Simulation summary

| compound | symmetry | system | method | remark | result | measured |
|---|---|---|---|---|---|---|
| SiGe | P-3m1, #164 | under biaxial strain of +2.4% in the (11-20) plane | DFT (LDA) | - | lowest optical-branch frequency at the BZ center (negative for an imaginary mode) 80.07 cm-1 | - |
| AlN: AlN with 1 B, 1 Sc and 1 H added, and 2 Al removed, in charge state −1, structure cb25fe | - | - | PBEsol | - | net change in energy since the start -1.87 eV | - |
| BaCa2 | P6_3/mmc, #194 | - | DFT-r2SCAN | - | ρ 2.26 g/cc; E_coh 2.04 eV/atom | - |
| zinc thioaluminate | I-42m, #121 | - | r²SCAN, quasi-harmonic to first order | - | mean linear thermal expansion coefficient at 300 K from r2SCAN 6.6 ×10⁻⁶ K⁻¹; r2SCAN average linear TEC in the range 300–1000 K 7.6 ×10⁻⁶ K⁻¹; r2SCAN-calculated mean Grüneisen constant at 300 K 0.61 | - |
| BeZnS2 | P3m1, #156 | +2% uniaxial strain parallel to [0001] | PBE0@PBE | - | computed minimum vertical band gap 4.992 eV | - |
| HfZr5Ir3 | Fmmm | compare: mixture | RPBE | - | volume V from the Hammer–Hansen–Nørskov functional (RPBE) 20.75 Å3/atom; E_form (GGA-RPBE) -0.679 eV/atom | - |
| FeO | C2/c | - | B3LYP | - | V/N 11 Å3/atom | FeO (R-3m): volume 10.04 Å³/atom (12 K, diffraction) |
| InGa3Sb4 | P-43m, #215 | - | DFT-PBEsol | - | ρ 5.598 g/cc; avg. NN distance rNN 2.679 angstrom; cell parameter a 6.219 angstrom; mean bond length at the Ga site for 4-fold coordination 2.665 angstrom; mean bond length at the In site for 4-fold coordination 2.781 angstrom | - |
| CaGaO | P4/nmm | - | DFT-PBEsol | - | orientationally averaged unscreened plasma frequency 5.984 eV; in-plane Drude plasma frequency 7.283 eV; c-axis Drude plasma frequency 1.156 eV; ρ0λ averaged over transport directions 15.66 10⁻¹⁶ Ω m²; in-plane ρ0 × λ (⊥ c) 10.66 10⁻¹⁶ Ω m²; ρλ product along [001] 256.2 10⁻¹⁶ Ω m² | - |
| BaEuO2 | R-3m | - | DFT-r2SCAN | the magnetic order is undecided | magnetic moment per atom 1.7 Bohr magnetons per atom | - |
| CaCuP | P63/mmc | - | DFT-r2SCAN | doubtful | electronic density of states near the Fermi level (within about 0.2 eV) 0.051 states/eV per atom | - |
| potassium orthovanadate | Pmn2_1, #31 | - | DFT-r2SCAN | - | DOS effective mass of electrons mde 1.90 m0; m*e along the lightest axis 1.99 m0; maximum directional electron effective mass 3.08 m0; splitting between the lowest and next conduction bands at the conduction band minimum 0.20 eV; DOS effective mass md* for holes 19.23 m0; effective hole mass mh* along the direction of smallest mass 12.31 m0 | - |
| Mn2TlSbTe | P3m1, #156 | - | DFT-r2SCAN | - | ρ 6.26 g/cc; ΔE vs. competing phases 27 meV/atom; E_coh 2.99 eV/atom | - |
| Ni7V2O11 | Cm, #8 | - | r²SCAN+U | - | ρ 5.86 g/cc; ΔE vs. competing phases 56 meV/atom | - |
| ScNi4Be8 | I4/mmm, #139 | - | DFT-r2SCAN | - | E_form -0.3 eV/atom | - |
| LaGa2I5 | P21/m | - | r²SCAN+rVV10 | - | E_form -1.0 eV/atom | - |
| TiMoSiC | P63mc | - | DFT-PBEsol | - | C33 334.2 GPa; C44 188.8 GPa; νH 0.257; polycrystalline longitudinal sound velocity 7.802 km/s; shear sound speed (polycrystalline) 4.460 km/s; θD^el 636.2 K | - |
| Hf2SnGeTe6 | Cm, #8 | - | r²SCAN+rVV10 | - | ΔE vs. competing phases 25 meV/atom | - |
| RbFeOF2 | Cm, #8 | - | r²SCAN+U | - | ρ 4.76 g/cc; ΔE vs. competing phases 86 meV/atom | - |
| hcp Mg | P63/mmc | - | DFT (LDA) | doubtful | mean carrier speed at the Fermi energy 9.387 10⁵ m/s | - |
| RbBr2Cl | R3m | - | an independent-particle absorption spectrum (r²SCAN+rVV10, shifted to HSE06's gap) | - | optical birefringence at 589 nm 1.106; computed absorption onset offset E_onset − Eg 0.31 eV | - |
| BaGa2O3S | Imm2, #44 | - | DFT-r2SCAN | - | ρ 4.84 g/cc; ΔE vs. competing phases 14 meV/atom; E_coh 4.93 eV/atom | - |
| InTiO3I | R-3, #148 | - | DFT-r2SCAN | - | magnetic moment per atom 0.0 Bohr magnetons per atom | - |
| Zr2O3(CNO)2 | P-1, #2 | - | r²SCAN+rVV10 | without LO-TO splitting | top zone-centre optical mode 2265 cm-1 | - |